Cu2BaS2 in I4/mmm, no. 139 by GGA-PBEsol -> min. optical phonon freq. at Γ (imag. as negative) 76.68 cm^-1, κ_l,avg (300 K) 1.846 W m-1 K-1, κ_L (⊥ c, 300 K) 1.980 W m-1 K-1, lattice thermal conductivity in the c direction at room temperature 1.576 W m-1 K-1, direction-averaged lattice contribution to the thermal conductivity at room temperature with every element isotopically pure 1.853 W m-1 K-1 [expt.: thermal conductivity 0.86 W/(m K) (polycrystal, 295 K, laser flash), thermal conductivity 0.6 W/(m K) (polycrystal, 295 K, total thermal conductivity)]
cubic antiperovskite MgCNi3, +2% (001) biaxial strain, out-of-plane dimension fixed by GGA-PBEsol -> min. optical phonon freq. at Γ (imag. as negative) 128.1 cm^-1